Computed values

Crystal  Symmetry  Theory  Refr. index  Linear birefringence  observed
monoclinic Al1 Ga1 In2 P4  Pc  r2SCAN, of the electrons alone, at long wavelengths  2.971  0.061  -
tetragonal Ba3 Cu2 O5 S2 Sc2  I4/mmm  r2SCAN, of the electrons alone, at long wavelengths  2.316  0.111  -
rhombohedral F6 Pb1 Ti1  R-3m  r2SCAN, of the electrons alone, at long wavelengths  1.760  0.054  -
wurtzite LiF  -  r2SCAN, of the electrons alone, at long wavelengths  1.353  0.004  LiF (Fm-3m): refractive index = 1.39 (visible spectrum)
NaCaBi  P4/nmm  HSE06, of the electrons alone, at long wavelengths  2.757  0.245  -
cubic F12 Li3 Na3 Sc2  Ia-3d  r2SCAN, of the electrons alone, at long wavelengths  1.415  0.000  -
cubic K1 O3 Te1  Fm-3m  r2SCAN, of the electrons alone, at long wavelengths  2.786  0.000  -
BaMgMo2O8  P-3m1  r2SCAN, of the electrons alone, at long wavelengths  1.719  0.081  -
tetragonal Br1 Ca1 Cl1  P4/nmm  r2SCAN, of the electrons alone, at long wavelengths  1.853  0.009  -
monoclinic Bi1 Ga1 O3  Pc  r2SCAN, of the electrons alone  2.246  0.196  -
orthorhombic Ag1 Cl3 Mg1  Cmcm  r2SCAN, of the electrons alone  1.863  0.022  -
triclinic Si3H3OBr7·H2O  P1  r2SCAN, of the electrons alone  1.592  0.033  -
Ba2BiSbO6  C2/m  r2SCAN, of the electrons alone, at long wavelengths  2.214  0.028  -
cubic P1 Rh1 S1  P2_13  r2SCAN, of the electrons alone  3.957  0.000  -
CsIO3  R3m  r2SCAN, of the electrons alone, at long wavelengths  1.786  0.115  -
orthorhombic Fe1 S1 Se1  Pmn2_1  r2SCAN, of the electrons alone  4.112  0.472  -
Na2La2Ti3O10  I4/mmm  r2SCAN, of the electrons alone, at long wavelengths  2.155  0.164  -
tetragonal Ca1 F8 Hf1 Li2  I-4  r2SCAN, of the electrons alone  1.496  0.022  -
NaBiTi2O6  P1  r2SCAN, of the electrons alone, at long wavelengths  2.415  0.108  NaBiTi2O6 (alloy, R3c): refractive index = 2.321 (film, transmission fringes)
tetragonal Ca1 Cs2 Hf1 O4  I-4  r2SCAN, of the electrons alone, at long wavelengths  1.734  0.029  -
monoclinic Nb2 O7 Sr2  P2_1  r2SCAN, of the electrons alone, at long wavelengths  2.092  0.133  Nb2 O7 Sr2 (Cmc21): refractive index = 2.06 (at 589 nm, least principal value)
cubic Bi1 Li2 Na1  Fm-3m  r2SCAN, of the electrons alone, at long wavelengths  3.112  0.000  -
V2O5  C2  r2SCAN, of the electrons alone, at long wavelengths  2.620  0.029  V2O5 (Pmmn): refractive index = 2.42
orthorhombic Li2 O2  Cmce  r2SCAN, of the electrons alone, at long wavelengths  1.616  0.135  -
tetragonal Hg1 Sn1 Te4 Tl2  I-42m  r2SCAN, of the electrons alone  3.706  0.295  -
orthorhombic Ac1 Na1 O6 Ti2  Amm2  r2SCAN, of the electrons alone  2.343  0.019  -
AgInS2  R-3m  r2SCAN, of the electrons alone  3.074  0.008  AgInS2 (chalcopyrite, I-42d): refractive index = 2.5
rhombohedral Mg1 O3 Pt1  R3c  r2SCAN, of the electrons alone  2.856  0.133  -
trigonal Cu1 La1 P2 Zn1  P3m1  r2SCAN, of the electrons alone, at long wavelengths  4.002  0.185  -
rhombohedral Ge2 I2 Te1  R3m  r2SCAN, of the electrons alone  3.390  0.793  -
tetragonal Li1 Mg2 Sc1 Sn2  P-4m2  r2SCAN, of the electrons alone, at long wavelengths  3.770  0.071  -
rhombohedral Al1 F6 Y1  R-3  r2SCAN, of the electrons alone, at long wavelengths  1.398  0.003  -